First-principles data

At the PET-OMAD-S (machine-learned potential) level, rock-salt KBr (Fm-3m) shows a directionally averaged linear coefficient of thermal expansion (CTE) at room temperature of 42.17 ×10⁻⁶ K⁻¹, a Grüneisen constant γ at room temperature of 1.628, an isobaric heat capacity at room temperature of 52.12 J/(mol K) and a standard entropy at 298.15 K of 97.70 J/(mol K). As measured, it has a linear thermal expansion coefficient of 43 10⁻⁶/K (cubic, single crystal), a Grüneisen parameter of 1.47 (high-temperature harmonic limit, corrected to fixed volume, thermal expansion and bulk modulus), a heat capacity of 52.3 J/(mol K) (300 K) and a standard entropy of 95.9 J/(mol K) (cubic, 298 K).
According to PET-OMAD-S (machine-learned potential), Ir (iridium) (external pressure of 12 GPa) has a directionally averaged linear coefficient of thermal expansion (CTE) at room temperature of 5.165 ×10⁻⁶ K⁻¹, a Grüneisen constant γ at room temperature of 2.245, an isobaric heat capacity at room temperature of 23.95 J/(mol K) and a standard entropy at 298.15 K of 32.54 J/(mol K). In the lab, Ir (Fm-3m) at ambient pressure shows a linear thermal expansion coefficient of 6.5 10⁻⁶/K (273 to 373 K) and a Grüneisen parameter of 1.97. In the lab, Ir (fcc, Fm-3m) at ambient pressure shows a heat capacity of 25 J/(mol K) and a standard entropy of 8.48 cal/(mol K) (298 K).
According to PBEsol, cassiterite (tin dioxide) (SnO2) has a directionally averaged linear coefficient of thermal expansion (CTE) at room temperature of 3.737 ×10⁻⁶ K⁻¹, a Grüneisen constant γ at room temperature of 0.817, an isobaric heat capacity at room temperature of 56.64 J/(mol K) and a standard entropy at 298.15 K of 55.20 J/(mol K). In the lab, it shows a linear thermal expansion coefficient of 3.4 10⁻⁶/K (298 K), a Grüneisen parameter of 0.88, a heat capacity of 52.59 J/(mol K) (298.15 K, evaluated compilation) and a standard entropy of 49 J/(mol K) (tetragonal, 298.15 K).
At the PBEsol level, LaRu3B2 (P6/mmm) shows a directionally averaged linear coefficient of thermal expansion (CTE) at room temperature of 8.365 ×10⁻⁶ K⁻¹, a Grüneisen constant γ at room temperature of 2.129, an isobaric heat capacity at room temperature of 132.18 J/(mol K) and a standard entropy at 298.15 K of 165.96 J/(mol K).
At the PBEsol level, Ti4FeRe3 (Im-3m) shows a directionally averaged linear coefficient of thermal expansion (CTE) at room temperature of 6.410 ×10⁻⁶ K⁻¹, a Grüneisen constant γ at room temperature of 1.670, an isobaric heat capacity at room temperature of 188.00 J/(mol K) and a standard entropy at 298.15 K of 227.28 J/(mol K).
According to PBEsol, HfNb3C4 (Pm-3m) has a directionally averaged linear coefficient of thermal expansion (CTE) at room temperature of 5.412 ×10⁻⁶ K⁻¹, a Grüneisen constant γ at room temperature of 1.818, an isobaric heat capacity at room temperature of 149.52 J/(mol K) and a standard entropy at 298.15 K of 139.36 J/(mol K).
According to LDA, rock-salt lithium chloride (LiCl) (Fm-3m) has a directionally averaged linear coefficient of thermal expansion (CTE) at room temperature of 35.84 ×10⁻⁶ K⁻¹, a Grüneisen constant γ at room temperature of 1.806, an isobaric heat capacity at room temperature of 48.00 J/(mol K) and a standard entropy at 298.15 K of 54.62 J/(mol K). Experimentally, LiCl (Fm-3m) has a linear thermal expansion coefficient of 44 10⁻⁶/K (rocksalt, 293 K), a Grüneisen parameter of 1.54 (expansion), a heat capacity of 48.03 J/(mol K) (298.15 K) and a standard entropy of 58.2 J/(mol K) (rock-salt, 298 K).
At the PBE level, B1 calcium telluride (CaTe) shows a directionally averaged linear coefficient of thermal expansion (CTE) at room temperature of 16.82 ×10⁻⁶ K⁻¹, a Grüneisen constant γ at room temperature of 1.529, an isobaric heat capacity at room temperature of 49.52 J/(mol K) and a standard entropy at 298.15 K of 83.20 J/(mol K). Measurements on CaTe (Fm-3m) find a standard entropy of 80.8 J/(mol K) (298 K).
According to PET-OMAD-S (machine-learned potential), B2 SiRu has a directionally averaged linear coefficient of thermal expansion (CTE) at room temperature of 9.693 ×10⁻⁶ K⁻¹, a Grüneisen constant γ at room temperature of 2.422, an isobaric heat capacity at room temperature of 45.36 J/(mol K) and a standard entropy at 298.15 K of 50.34 J/(mol K).
According to PET-OMAD-S (machine-learned potential), RbKMg2F6 (Fm-3m) has a directionally averaged linear coefficient of thermal expansion (CTE) at room temperature of 19.02 ×10⁻⁶ K⁻¹, a Grüneisen constant γ at room temperature of 1.497, an isobaric heat capacity at room temperature of 223.5 J/(mol K) and a standard entropy at 298.15 K of 254.2 J/(mol K).
At the PBEsol level, Fe2SeS3 (Pm) shows a directionally averaged linear coefficient of thermal expansion (CTE) at room temperature of 7.662 ×10⁻⁶ K⁻¹, a Grüneisen constant γ at room temperature of 1.476, an isobaric heat capacity at room temperature of 126.30 J/(mol K) and a standard entropy at 298.15 K of 114.72 J/(mol K).
At the PET-OMAD-S (machine-learned potential) level, InSb (indium antimonide) shows a directionally averaged linear coefficient of thermal expansion (CTE) at room temperature of 0.234 ×10⁻⁶ K⁻¹, a Grüneisen constant γ at room temperature of 0.028, an isobaric heat capacity at room temperature of 48.34 J/(mol K) and a standard entropy at 298.15 K of 87.70 J/(mol K). Experimentally, InSb (F-43m) has a linear thermal expansion coefficient of 5.04 10⁻⁶/K (300 K, handbook value), a Grüneisen parameter of 0.8, a heat capacity of 49.6 J/(mol K) (300 K, listed as cv) and a standard entropy of 86.2 J/(mol K) (298.15 K).
At the PBEsol level, CuRh3 (Pm-3m) shows a directionally averaged linear coefficient of thermal expansion (CTE) at room temperature of 9.364 ×10⁻⁶ K⁻¹, a Grüneisen constant γ at room temperature of 2.297, an isobaric heat capacity at room temperature of 100.52 J/(mol K) and a standard entropy at 298.15 K of 132.72 J/(mol K).
According to PET-OMAD-S (machine-learned potential), cubic tin telluride (SnTe) has a directionally averaged linear coefficient of thermal expansion (CTE) at room temperature of 16.86 ×10⁻⁶ K⁻¹, a Grüneisen constant γ at room temperature of 1.666, an isobaric heat capacity at room temperature of 50.44 J/(mol K) and a standard entropy at 298.15 K of 100.32 J/(mol K). In experiments on it, the linear thermal expansion coefficient is 21.3 10⁻⁶/K (298 K), the heat capacity is 12 cal/(mol K) (NaCl type, 300 K) and the standard entropy is 101.3 J/(mol K) (298 K).
At the PBEsol level, rock-salt zirconium carbide (ZrC) (Fm-3m) shows a directionally averaged linear coefficient of thermal expansion (CTE) at room temperature of 5.469 ×10⁻⁶ K⁻¹, a Grüneisen constant γ at room temperature of 1.586, an isobaric heat capacity at room temperature of 37.88 J/(mol K) and a standard entropy at 298.15 K of 32.68 J/(mol K). When ZrC (Fm-3m) is measured, the linear thermal expansion coefficient is 6.7 10⁻⁶/K (fcc), the heat capacity is 36.509 J/(mol K) (298 K) and the standard entropy is 33.32 J/(mol K) (298 K).
According to PBEsol, B2 AuZn has a directionally averaged linear coefficient of thermal expansion (CTE) at room temperature of 21.52 ×10⁻⁶ K⁻¹, a Grüneisen constant γ at room temperature of 3.476, an isobaric heat capacity at room temperature of 52.28 J/(mol K) and a standard entropy at 298.15 K of 94.64 J/(mol K). Measurements on it find a linear thermal expansion coefficient of 16.4 10⁻⁶/K (293 K) and a heat capacity of 52.6 J/(mol K) (298 K).